DFT results

RuZn7 [Fm-3m], -2% uniaxial strain along [001]
functional: GGA-PBEsol
volume: 13.5 Å^3/atom

CdZnBe₂O₄ [Pc, No. 7]
functional: r²SCAN
volume: 9.8 Å^3/atom

K₂MgTe₂ [Ibam, No. 72]
functional: r²SCAN+rVV10
volume: 36.9 Å^3/atom

Cu₃In [P6₃/mmc, No. 194]
functional: GGA-PBEsol
volume: 13.7 Å^3/atom

Zr₄Zn₃ [I4/mmm, No. 139]
functional: r²SCAN
volume: 19.4 Å^3/atom

Sm₂Fe₁₅Al₂N₃ [R3̄m, No. 166]
functional: r²SCAN
volume: 12.7 Å^3/atom

PtCuSi [F4̄3m, No. 216]
functional: r²SCAN
volume: 14.6 Å^3/atom

Sc₄CoCu₂Al [R3̄m, No. 166]
functional: r²SCAN
volume: 17.2 Å^3/atom

V₂FePt [P4/mmm, No. 123]
functional: r²SCAN
volume: 13.7 Å^3/atom

Hf₆TiIn [P4/mmm, No. 123]
functional: r²SCAN
volume: 21.4 Å^3/atom

Nb3Mo [Fmmm]
functional: r²SCAN
volume: 17.3 Å^3/atom

ordered Mg₀.₅Zn₁.₅Hf [P4/mmm, No. 123]
functional: r²SCAN
volume: 17.5 Å^3/atom

TiHfZr2 [P4/mmm]
functional: PBEsol+SOC
volume: 20.6 Å^3/atom

Ag₂Ga₂STe₃ [C2, No. 5]
functional: HSE
volume: 28.4 Å^3/atom

AgS [C2/m, No. 12]
functional: HSE
remark: doubtful: it relaxed to a cell whose proportions differ from the given one's by over 8%
volume: 21.1 Å^3/atom

CeCuGe [P6₃/mmc, No. 194]
functional: PET-OMat-S (machine-learned potential)
volume: 20.6 Å^3/atom
experiment: volume 21.28 Å³/atom (diffraction)

Ti₂WMo₂Mn₆In [Immm, No. 71]
functional: r²SCAN
volume: 15.1 Å^3/atom

Sb3Te2 [R-3m]
functional: r²SCAN+rVV10
volume: 31.2 Å^3/atom

WMo₅N₃ [P3m1, No. 156], (0001) plane strained biaxially by +2%
functional: HSE
volume: 12.0 Å^3/atom

CoPdSi₄ [R3̄m, No. 166]
functional: LDA
volume: 13.8 Å^3/atom

Na₂PtTe₂ [Cmc2₁, No. 36]
functional: r²SCAN+rVV10
volume: 26.8 Å^3/atom

Ba6Bi3P [P21/c]
functional: r²SCAN+rVV10
volume: 46.3 Å^3/atom

Zn2In2S5 [R3m]
functional: SCAN
volume: 22.0 Å^3/atom
experiment: volume 22.00 Å³/atom (diffraction)

Sr₆UO₈ [Fm3̄m, No. 225]
functional: r²SCAN+U
volume: 18.2 Å^3/atom

In₅NPSb₃ [Cm, No. 8]
functional: SevenNet-l3i5 (machine-learned potential)
volume: 29.4 Å^3/atom

SrLaAl [P63/mmc]
functional: r²SCAN
volume: 32.8 Å^3/atom

Al₄NP₃ [Cm, No. 8]
functional: r²SCAN+SOC
volume: 17.5 Å^3/atom

strontium zincate (SrZnO₂) [Pnma, No. 62]
functional: r²SCAN
volume: 13.8 Å^3/atom
experiment: volume 13.90 Å³/atom (diffraction)

Sc₄BSb₂ [I4/mmm, No. 139], (100) plane strained biaxially by -3%
functional: N12
volume: 19.7 Å^3/atom

lutetium trifluoride (LuF₃) [Pm3̄m, No. 221]
functional: r²SCAN
volume: 19.4 Å^3/atom

Li₂CdI₄ [Cmmm, No. 65]
functional: GGA-PBEsol
volume: 30.0 Å^3/atom

zinc dioxide (ZnO₂) [I4₁/amd, No. 141]
functional: GGA-PBEsol
volume: 11.8 Å^3/atom